Calculated properties

K2MnBr2Cl2 in Immm by r2SCAN+U+rVV10 → convex hull distance ΔE_hull 47 meV/atom, crystallographic density D_x 3.04 g/cm^3
cubic Ti3Zn2N in #213 by DFT (r2SCAN) → saturation magnetization 0.33 T, spin polarization P at the Fermi energy -45 %
monoclinic Co2Ni6Ir in #12 by DFT (r2SCAN) (remark: metallic, and in good metals electrons carry most of the heat) → ratio of bulk to shear moduli (K/G) 2.24, v_l 5.76 km/s, transverse wave speed c_T 3.05 km/s, average acoustic velocity 3.40 km/s, Debye temperature 454 K, minimum lattice thermal conductivity κ_min 1.3 W/(m·K)
tetragonal La10S19 in #86 by DFT (r2SCAN) → electron effective mass m_n* (density of states) 0.48 m_e, N_C (300 K) 8.2e+18 cm⁻³, energy separation between the two lowest conduction bands 0.22 eV, effective hole mass 2.1 m_e, density-of-states mass m_d* for holes 3.7 m_e, N_V (300 K) 1.8e+20 cm⁻³
rhombohedral BaAu9In2 in #166 by DFT (r2SCAN) → electron occupation of the 5p subshell per barium atom 6.0, occupied Ba 5p band center relative to the Fermi level -13.84 eV, electron occupation of the 5d subshell per gold atom 9.7, occupied Au 5d band center relative to the Fermi level -4.57 eV, electron occupation of the 5s subshell per indium atom 1.5, occupied In 5s band center relative to the Fermi level -4.71 eV
triclinic RaPuO4(OH)·H2O in #2 by r2SCAN+U → Pu-site μ_spin magnitude (incl. SOC) 0.93 μB
monoclinic Ba3LaO4 in #12 by DFT (r2SCAN) → cell parameter a 12.76 Å, length of lattice vector b 3.805 Å, length of lattice vector c 6.685 Å, crystallographic density D_x 6.402 g/cm^3, average nearest-neighbor distance ⟨d_NN⟩ 2.586 Å, conventional unit cell angle β 100.7 °
calcium sulfide (100) deposited on PrSF(001) by r2SCAN+rVV10 → work of separation 1.13 J/m2, smallest cross-interface atomic separation 2.70 Å, dipole-induced potential shift at the interface -1.28 eV
tetragonal Ag8In in #139 by DFT (r2SCAN) → ΔE_f -0.02 eV atom⁻¹
monoclinic GeSeS in #14, (100) surface, SeS termination above Ge by r2SCAN+rVV10 → E_cleav 16.8 meV/Å^2, direction-averaged surface stress (tensile positive) 0.0 N/m
orthorhombic VFeIrPt in #47 by DFT (r2SCAN) → colour parameter L* 84, color coordinate a* 0.00, CIELAB b* -1, CIELAB chroma 1
tetragonal TaRuPd2 in #123 by DFT (r2SCAN) → EFG tensor eigenvalue V_zz for Ta 3.11 ×10²¹ V/m², EFG asymmetry parameter η at the Ta site 0.00, unsigned quadrupole coupling constant (QCC) of Ta 238 MHz, highest-frequency Ta NQR line 51.0 MHz, EFG tensor eigenvalue V_zz for Ru -5.17 ×10²¹ V/m², EFG asymmetry parameter η at the Ru site 0.00
cubic SrTiO3 in Pm-3m by DFT (r2SCAN) → cell volume per atom 12.0 A^3/atom; vs experiment: volume 11.85 Å³/atom (diffraction)
triclinic CuAuF4 in #2 by DFT (r2SCAN) → stiffness matrix element C44 22.0 GPa, stiffness matrix element C55 17.4 GPa, stiffness matrix element C66 11.2 GPa, stiffness matrix element C14 1.2 GPa, stiffness matrix element C15 3.6 GPa, stiffness matrix element C16 -7.1 GPa
cubic Rb4PbU3O12 in #229 by r2SCAN shifted to the HSE06 gap+SOC → long-wavelength refractive index 2.06, high-frequency dielectric constant ε_∞ 4.23, refractive index n (λ = 589 nm) 2.13, Abbe no. 20, photon energy hν at the 1 per micron onset of direct absorption 3.55 eV, computed onset–gap separation (E_onset − E_gap) 0.33 eV
a-Pb16.6Ge9.9Bi8.3Nb4.7O60.6 by r2SCAN+rVV10 (remark: a learned potential made the glass) → mass density ρ_m 7.08 g/cm^3